Simulation summary

calcium hafnium nitride Ca4HfN4 in #2 / r2SCAN / high-frequency dielectric constant ε_∞ 5.39 / ε_ionic 8.32 / n 2.32 / refractive index anisotropy (Δn) 0.043 / sub-bandgap reflectance 0.158 / optical polarizability 21.4 Å³ per formula unit
tin telluride SnTe in #63 / r2SCAN+rVV10 / bulk modulus K 30 GPa; vs measured: SnTe (cubic, Fm-3m): bulk modulus 45.7 GPa (single crystal, 80 K, from single-crystal elastic constants)
zinc aluminum selenide ZnAl2Se4 in #8 / DD-r2SCANH with spin-orbit coupling / calculated band gap E_g 3.8 eV; vs measured: ZnAl2Se4 (I-4): band gap 3.52 eV (13 K, optical energy gap)
Au6AgSn8 in R-3 / r2SCAN / lattice constant a 8.081 Å / unit cell dimension c 19.12 Å
ordered Hf0.5Zr0.5I2Cl in #6, periodic 2/2 multilayer / r2SCAN+D3(BJ) / heat of formation -1.6 eV per atom
Zr6CrSb2 in P-62m / PBEsol+DMFT / largest persistent d-electron local moment in the paramagnet 0.471 Bohr magnetons / largest instantaneous d-shell magnetic moment 2.093 Bohr magnetons / QP mass enhancement 1.085
ordered Hg0.5Cd0.5O in #166, Hg interstitial / HSE06 (remark: further charges may be stable) / (2+/0) defect level above the top of the valence band 1.36 eV / (2+/0) defect level below the bottom of the conduction band 0.55 eV
intermetallic NiPtCuAl5 in #99 / r2SCAN / density 6.784 g cm⁻³ / ⟨d_NN⟩ 2.590 Å / lattice constant a 2.843 Å / unit cell dimension c 13.69 Å / ⟨d_NN⟩ (Ni site, 8-fold coordination) 2.467 Å
C18H14BrNO2S in #2 / HSE06 / calculated band gap E_g 3.9 eV
intermetallic Ba2PtAgZn in #11 / r2SCAN / real part of the dielectric constant at a wavelength of 633 nm -2.3 / imaginary part of the dielectric constant at a wavelength of 633 nm 10
indium bismuth telluride In2BiTe in #166 / r2SCAN / bulk resistivity at room temperature 24 μΩ cm
GdRu2Ge2 in I4/mmm / r2SCAN / unscreened free-electron (Drude) plasma energy 4.35 eV / smallest principal Drude plasma energy ħω_p 3.71 eV / position of the lowest plasmon resonance 15.41 eV / solar absorptivity of the opaque material 50 % / VLT (10 nm film) 29 % / hyperbolic bandwidth 0.00 eV
lanthanum yttrium bismuth oxide LaYBiO2 in #107 / r2SCAN / absolute value of the nuclear quadrupole coupling constant of oxygen 0.742 MHz / highest-frequency O NQR line 0.219 MHz
ordered HgSe0.75S0.25 in #31, hole carriers / r2SCAN with spin–orbit coupling (remark: The undoped crystal's own electrons and holes change the coefficient by 10 μV/K or more up to 10¹⁹ per cm³ at 300 K, up to 10²⁰ at 600 K and up to 10²⁰ at 900 K, and the second set's often at heavier doping and lower temperature too. Those values, of which some even have their sign reversed, hang on the gap, and on giving electrons and holes the same relaxation time. r2SCAN usually makes a gap too narrow. HSE06 gives these bands a gap of 0.01 eV) / maximum PF/τ at 300 K with a Seebeck coefficient of at least 100 μV/K in magnitude 5.8 ×10¹⁰ W/(m K² s)
C8H12N12 in #14 / r2SCAN+rVV10 / C11 29.8 GPa / C12 13.4 GPa / C13 10.6 GPa / C22 18.6 GPa / C23 11.2 GPa / C33 17.6 GPa
lanthanum zirconium oxide La6ZrO12 in #148 / r2SCAN / absolute value of the nuclear quadrupole coupling constant of zirconium 49.1 MHz / highest-frequency Zr NQR line 14.7 MHz
Ba2Cu2Te2Se in #12 / r2SCAN / volume 33 Å3/atom
intermetallic Sc2Co3Ga4 in #69 / r2SCAN (remark: metallic, and in good metals electrons carry most of the heat) / B/G 2.50 / P-wave velocity V_P 5.13 km/s / transverse sound velocity 2.62 km/s / average sound speed v_avg 2.93 km/s / θ_Debye 355 K / minimum phonon thermal conductivity 0.95 W m-1 K-1
Pb3Hg2S3Te2 in #119, cell parameters taken from Cd3Hg2S3Te2 / MS2 / calculated smallest valence-to-conduction band gap at the same k-point 0.679 eV
barytocalcite Ba0.5Ca0.5CO3, F dopant on an O site, at (0.64, 0.25, 0.51) on a 2e lattice site / r2SCAN with HSE06 band edges (remark: further charges may be stable) / (+/-) defect level above the top of the valence band 3.41 eV / (+/-) defect level below the bottom of the conduction band 3.32 eV
SrSn(PO4)2 in C2/c, O vacancy, site 8f at 0.05 0.28 0.1 / HSE06 (remark: further charges may be stable) / (2+/0) defect level above the top of the valence band 3.00 eV / (2+/0) defect level below the bottom of the conduction band 2.82 eV
lead gallium oxide PbGa3O6 in #148 / r2SCAN / calculated smallest direct gap 1.62 eV
ordered Mo2BSn0.5Ge0.5 in #187 / r2SCAN / heat of formation -0.2 eV per atom
SiO2(100) [P4_12_12] grown on HfO2(100) [P4_2/nmc], fit 2 / r2SCAN+rVV10 / minimum interfacial distance 1.62 Å